DFT-HSE06 predicts that InPbIO6 (space group P312) has a calculated smallest direct gap of 3.627 eV and a hole mass (harmonic mean over directions) of 0.635 m_e.

revM11 predicts that C40 CrSi2 (-1% biaxial strain in the (0001) plane) has a calculated band gap of 6.15 eV. When unstrained CrSi2 (P6222) is measured, the band gap is 0.35 eV.

DFT-r2SCAN gives Sc4Fe2Ga5 (space group P2/m) an electrons per atom (filled shells, Sc 3d) of 1.9, a band centre from the Fermi level (filled shells, Sc 3d) of -1.77 eV, an electrons per atom (filled shells, Fe 3d) of 6.8, a band centre from the Fermi level (filled shells, Fe 3d) of -2.10 eV, an electrons per atom (filled shells, Ga 4s) of 1.2 and a band centre from the Fermi level (filled shells, Ga 4s) of -6.38 eV.

DFT-PBEsol gives CdZnS2 (space group P3m1) (+2% biaxial strain in the (0001) plane) a lattice constant a of 4.016 Å, a lattice constant c of 19.31 Å, a density of 4.467 g/cm³, a mean distance to the nearest neighbour of 2.397 Å, a shortest distance from S to its first shell of neighbours of 2.322 Å and a longest distance from S to its first shell of neighbours of 2.525 Å.